With DFT-HSE06, we obtain for Ga3AlP3Sb [Cm, no. 8] a computed minimum direct band gap of 1.420 eV.
Calculations on aluminum monoxycarbide [I-42d, no. 122] with DFT-HSE06 yield a computed minimum direct band gap of 3.302 eV.
With HSE06+D3, we obtain for TiP2O6F2 [P-3m1, no. 164] a computed minimum direct band gap of 4.128 eV and a harmonic mean of the directional hole effective masses of 1.835 mₑ.
Calculations on InAlPAs [R3m, no. 160] (+3% biaxial strain in the (0001) plane, other dimensions held) with HLE17 yield a computed minimum direct band gap of 1.129 eV.
With vdW-DF2, we obtain for the (100) surface of Cs2TlVSe4 [I-42m] (4.2 Å film) a computed minimum direct band gap of 1.538 eV.
Calculations on strontium indate [Pnma, no. 62] (-1% biaxial strain in the (010) plane) with DFT-PBEsol yield a computed minimum direct band gap of 2.024 eV. As measured, unstrained SrIn2O4 (orthorhombic, Pnma) has a band gap of 3.67 eV (powder, diffuse reflectance).
Calculations on GaAl3BAs5 [R3m, no. 160] (-2.25% biaxial strain in the (0001) plane, other dimensions held) with RS-DDH yield a computed minimum direct band gap of 0.938 eV.
Calculations on zincblende aluminum nitride (-1.5% uniaxial strain along [111], other dimensions held) with DFT (LDA) yield a computed minimum direct band gap of 4.690 eV. Experiment gives AlN (F-43m) a smallest direct gap of 5.93 eV (film, spectroscopic ellipsometry).
With DFT (LDA), we obtain for potassium hexafluoroantimonate [Fm-3m, no. 225] a computed minimum direct band gap of 5.791 eV.
Calculations on C5H11NO2 [P21/c] (at 2 GPa) with r2SCAN+D3(BJ) yield a computed minimum direct band gap of 6.375 eV.
Calculations on Ba2LaTaO6 [R-3, no. 148] (-1.5% biaxial strain in the (11-20) plane) with DFT-HSE06 (remark: doubtful: the cells may differ in a second way, such as a distortion that only some of them made, so their differences needn't come from the stated change) yield a computed minimum direct band gap of 5.236 eV, a harmonic mean of the directional hole effective masses of 1.470 mₑ, an energy relative to the unstrained structure of 4.284 meV/atom and an avg. in-plane stress (+ = tension) of -2.998 GPa.
Calculations on In2GaSbAs2 [Imm2] with DFT-HSE06 yield a computed minimum direct band gap of 0.438 eV.